MgTiO3 (geikielite, R-3, hexagonal axes, Z = 6, powder, 1573 K, high-temperature XRD) by measurement -> conventional cell volume 321.3 Å³
NdAlO3 (R-3c, hexagonal axes, 30 atoms per cell, diffraction) by measurement -> conventional cell volume 320.8 Å³
CuH6Pb4S2O14 (P-1, Z = 1, diffraction) by measurement -> conventional cell volume 326.9 Å³
PtBi2 (pyrite, Pa-3, 12 atoms per cell) by measurement -> conventional cell volume 301.1 Å³
CoBi2SO7 (Pbcm, Z = 4, diffraction) by measurement -> conventional cell volume 608.1 Å³
CaCdGe (hexagonal P-62m, P-62m, 9 atoms per cell, powder XRD) by measurement -> conventional cell volume 207 Å³
CdH12C6S4N2O2 (P-1, Z = 1, 293 K, diffraction) by measurement -> conventional cell volume 341.6 Å³
Mn3IrSi (P213, Z = 4, 300 K, powder neutron diffraction) by measurement -> conventional cell volume 275.1 Å³
Ti2O3 (corundum type, R-3c, hexagonal axes, Z = 6, 868 K) by measurement -> conventional cell volume 317.5 Å³
HoCrO4 (I41/amd, Z = 4, diffraction) by measurement -> conventional cell volume 317.1 Å³
V2O3 (α-Al2O3 type, R-3c, hexagonal axes, 30 atoms per cell) by measurement -> conventional cell volume 293.8 Å³
H10PbC4I3NO (P212121, 80 atoms per cell, 100 K, diffraction) by measurement -> conventional cell volume 1176 Å³